Simulation summary

## SrMg2Ga2N4 in Cm
r2SCAN results
frequency of the most intense Raman mode: 450 cm^-1
area percentage of the strongest Raman peak: 17
Raman efficiency (strongest line): 120 ×10⁻⁹ per cm per sr
differential Raman cross section per unit volume summed over all lines: 710 ×10⁻⁹ per cm per sr
average high-frequency dielectric constant ε_∞: 5.47

## InSbSe in Pm
r²SCAN+rVV10 and r²SCAN results
frequency of the most intense Raman mode: 129 cm^-1
area percentage of the strongest Raman peak: 89
Raman efficiency (strongest line): 17000 ×10⁻⁹ per cm per sr
differential Raman cross section per unit volume summed over all lines: 19000 ×10⁻⁹ per cm per sr
average high-frequency dielectric constant ε_∞: 7.80

## K3Ta3Si2O13 in P-62m
r2SCAN results
frequency of the most intense Raman mode: 962 cm^-1
area percentage of the strongest Raman peak: 16
Raman efficiency (strongest line): 44 ×10⁻⁹ per cm per sr
differential Raman cross section per unit volume summed over all lines: 280 ×10⁻⁹ per cm per sr
average high-frequency dielectric constant ε_∞: 3.74

## Ag2BeSiSe4 in I-4
r2SCAN results
frequency of the most intense Raman mode: 223 cm^-1
area percentage of the strongest Raman peak: 42
Raman efficiency (strongest line): 2200 ×10⁻⁹ per cm per sr
differential Raman cross section per unit volume summed over all lines: 5100 ×10⁻⁹ per cm per sr
average high-frequency dielectric constant ε_∞: 6.87

## Cu3TaTe2S2 in Cmm2
r2SCAN results
frequency of the most intense Raman mode: 218 cm^-1
area percentage of the strongest Raman peak: 32
Raman efficiency (strongest line): 2600 ×10⁻⁹ per cm per sr
differential Raman cross section per unit volume summed over all lines: 8300 ×10⁻⁹ per cm per sr
average high-frequency dielectric constant ε_∞: 7.21

## In2SiTe in I-42d
r²SCAN+rVV10 and r²SCAN results
frequency of the most intense Raman mode: 130 cm^-1
area percentage of the strongest Raman peak: 33
Raman efficiency (strongest line): 3400 ×10⁻⁹ per cm per sr
differential Raman cross section per unit volume summed over all lines: 10000 ×10⁻⁹ per cm per sr
average high-frequency dielectric constant ε_∞: 11.84

## NaCaSiO3(OH) in P21
r2SCAN results
frequency of the most intense Raman mode: 2477 cm^-1
area percentage of the strongest Raman peak: 29
Raman efficiency (strongest line): 28 ×10⁻⁹ per cm per sr
differential Raman cross section per unit volume summed over all lines: 97 ×10⁻⁹ per cm per sr
average high-frequency dielectric constant ε_∞: 2.63

## Ag2CdSiTeS3 in Cm
r2SCAN results
frequency of the most intense Raman mode: 220 cm^-1
area percentage of the strongest Raman peak: 22
Raman efficiency (strongest line): 1000 ×10⁻⁹ per cm per sr
differential Raman cross section per unit volume summed over all lines: 4500 ×10⁻⁹ per cm per sr
average high-frequency dielectric constant ε_∞: 6.68

## NaCa2IO6 in P21/c
r2SCAN results
frequency of the most intense Raman mode: 716 cm^-1
area percentage of the strongest Raman peak: 62
Raman efficiency (strongest line): 270 ×10⁻⁹ per cm per sr
differential Raman cross section per unit volume summed over all lines: 440 ×10⁻⁹ per cm per sr
average high-frequency dielectric constant ε_∞: 3.16

## Sc2MoO6 in P42/mnm
r2SCAN results
frequency of the most intense Raman mode: 812 cm^-1
area percentage of the strongest Raman peak: 39
Raman efficiency (strongest line): 910 ×10⁻⁹ per cm per sr
differential Raman cross section per unit volume summed over all lines: 2300 ×10⁻⁹ per cm per sr
average high-frequency dielectric constant ε_∞: 5.66

## Bi6O8S in R-3
r2SCAN results
frequency of the most intense Raman mode: 140 cm^-1
area percentage of the strongest Raman peak: 28
Raman efficiency (strongest line): 1400 ×10⁻⁹ per cm per sr
differential Raman cross section per unit volume summed over all lines: 5100 ×10⁻⁹ per cm per sr
average high-frequency dielectric constant ε_∞: 6.21

## Ca4As2S in I-42d
r2SCAN results
frequency of the most intense Raman mode: 232 cm^-1
area percentage of the strongest Raman peak: 39
Raman efficiency (strongest line): 810 ×10⁻⁹ per cm per sr
differential Raman cross section per unit volume summed over all lines: 2100 ×10⁻⁹ per cm per sr
average high-frequency dielectric constant ε_∞: 7.20

## MgHgS2 in R3m
r2SCAN results
frequency of the most intense Raman mode: 149 cm^-1
area percentage of the strongest Raman peak: 32
Raman efficiency (strongest line): 290 ×10⁻⁹ per cm per sr
differential Raman cross section per unit volume summed over all lines: 910 ×10⁻⁹ per cm per sr
average high-frequency dielectric constant ε_∞: 5.82

## BaAg2GeSeS3 in P1
r²SCAN+rVV10 and r²SCAN results
frequency of the most intense Raman mode: 364 cm^-1
area percentage of the strongest Raman peak: 26
Raman efficiency (strongest line): 1500 ×10⁻⁹ per cm per sr
differential Raman cross section per unit volume summed over all lines: 5700 ×10⁻⁹ per cm per sr
average high-frequency dielectric constant ε_∞: 6.29

## Sr2BN2F in Pnma
r2SCAN results
frequency of the most intense Raman mode: 1072 cm^-1
area percentage of the strongest Raman peak: 26
Raman efficiency (strongest line): 96 ×10⁻⁹ per cm per sr
differential Raman cross section per unit volume summed over all lines: 360 ×10⁻⁹ per cm per sr
average high-frequency dielectric constant ε_∞: 3.38

## LuY7O12 in I212121
r2SCAN results
frequency of the most intense Raman mode: 376 cm^-1
area percentage of the strongest Raman peak: 22
Raman efficiency (strongest line): 44 ×10⁻⁹ per cm per sr
differential Raman cross section per unit volume summed over all lines: 200 ×10⁻⁹ per cm per sr
average high-frequency dielectric constant ε_∞: 3.76

## CaYAl3O7 in Cmm2
r2SCAN results
frequency of the most intense Raman mode: 631 cm^-1
area percentage of the strongest Raman peak: 12
Raman efficiency (strongest line): 13 ×10⁻⁹ per cm per sr
differential Raman cross section per unit volume summed over all lines: 100 ×10⁻⁹ per cm per sr
average high-frequency dielectric constant ε_∞: 3.07

## alpha-triphosphorus pentanitride in C2/c
r2SCAN results
frequency of the most intense Raman mode: 189 cm^-1
area percentage of the strongest Raman peak: 20
Raman efficiency (strongest line): 63 ×10⁻⁹ per cm per sr
differential Raman cross section per unit volume summed over all lines: 320 ×10⁻⁹ per cm per sr
average high-frequency dielectric constant ε_∞: 3.78

## La(CO3)F (lanthanum fluorocarbonate) in P-62m
r2SCAN results
frequency of the most intense Raman mode: 253 cm^-1
area percentage of the strongest Raman peak: 18
Raman efficiency (strongest line): 45 ×10⁻⁹ per cm per sr
differential Raman cross section per unit volume summed over all lines: 250 ×10⁻⁹ per cm per sr
average high-frequency dielectric constant ε_∞: 3.11

## PtSe2 in R-3m
r²SCAN+rVV10 and r²SCAN results
frequency of the most intense Raman mode: 178 cm^-1
area percentage of the strongest Raman peak: 57
Raman efficiency (strongest line): 28000 ×10⁻⁹ per cm per sr
differential Raman cross section per unit volume summed over all lines: 48000 ×10⁻⁹ per cm per sr
average high-frequency dielectric constant ε_∞: 14.42

## Hf2N2S in P-3m1
r2SCAN results
frequency of the most intense Raman mode: 121 cm^-1
area percentage of the strongest Raman peak: 41
Raman efficiency (strongest line): 1100 ×10⁻⁹ per cm per sr
differential Raman cross section per unit volume summed over all lines: 2800 ×10⁻⁹ per cm per sr
average high-frequency dielectric constant ε_∞: 7.92

## BaLaAlO4 in P212121
r2SCAN results
frequency of the most intense Raman mode: 211 cm^-1
area percentage of the strongest Raman peak: 10
Raman efficiency (strongest line): 23 ×10⁻⁹ per cm per sr
differential Raman cross section per unit volume summed over all lines: 220 ×10⁻⁹ per cm per sr
average high-frequency dielectric constant ε_∞: 3.84

## LaNbO4 in Cmc21
r2SCAN results
frequency of the most intense Raman mode: 275 cm^-1
area percentage of the strongest Raman peak: 9
Raman efficiency (strongest line): 180 ×10⁻⁹ per cm per sr
differential Raman cross section per unit volume summed over all lines: 2100 ×10⁻⁹ per cm per sr
average high-frequency dielectric constant ε_∞: 5.01

## ZrSnSi2O7 in C2
r2SCAN results
frequency of the most intense Raman mode: 180 cm^-1
area percentage of the strongest Raman peak: 21
Raman efficiency (strongest line): 120 ×10⁻⁹ per cm per sr
differential Raman cross section per unit volume summed over all lines: 580 ×10⁻⁹ per cm per sr
average high-frequency dielectric constant ε_∞: 3.91

## BaTaVO6 in P3
r2SCAN results
frequency of the most intense Raman mode: 744 cm^-1
area percentage of the strongest Raman peak: 32
Raman efficiency (strongest line): 620 ×10⁻⁹ per cm per sr
differential Raman cross section per unit volume summed over all lines: 1900 ×10⁻⁹ per cm per sr
average high-frequency dielectric constant ε_∞: 4.22

## InS (indium monosulfide) in P-6m2
r²SCAN+rVV10 and r²SCAN results
frequency of the most intense Raman mode: 144 cm^-1
area percentage of the strongest Raman peak: 63
Raman efficiency (strongest line): 4600 ×10⁻⁹ per cm per sr
differential Raman cross section per unit volume summed over all lines: 7300 ×10⁻⁹ per cm per sr
average high-frequency dielectric constant ε_∞: 6.25

## CaCO3 (calcium carbonate) in P321
r2SCAN results
frequency of the most intense Raman mode: 1093 cm^-1
area percentage of the strongest Raman peak: 22
Raman efficiency (strongest line): 21 ×10⁻⁹ per cm per sr
differential Raman cross section per unit volume summed over all lines: 96 ×10⁻⁹ per cm per sr
average high-frequency dielectric constant ε_∞: 2.62
measured: CaCO3 (R-3c): electronic permittivity = 2.63 (in the basal plane, infrared reflectance)

## HoHSe in P-6m2
r2SCAN results
frequency of the most intense Raman mode: 166 cm^-1
average high-frequency dielectric constant ε_∞: 7.87

## marcasite-type RuP2 in Pnnm
r2SCAN results
frequency of the most intense Raman mode: 445 cm^-1
area percentage of the strongest Raman peak: 83
Raman efficiency (strongest line): 10000 ×10⁻⁹ per cm per sr
differential Raman cross section per unit volume summed over all lines: 12000 ×10⁻⁹ per cm per sr
average high-frequency dielectric constant ε_∞: 17.40

## Ba2ZrSe2S2 in I4/mmm
r²SCAN+rVV10 and r²SCAN results
frequency of the most intense Raman mode: 189 cm^-1
area percentage of the strongest Raman peak: 90
Raman efficiency (strongest line): 1300 ×10⁻⁹ per cm per sr
differential Raman cross section per unit volume summed over all lines: 1400 ×10⁻⁹ per cm per sr
average high-frequency dielectric constant ε_∞: 6.99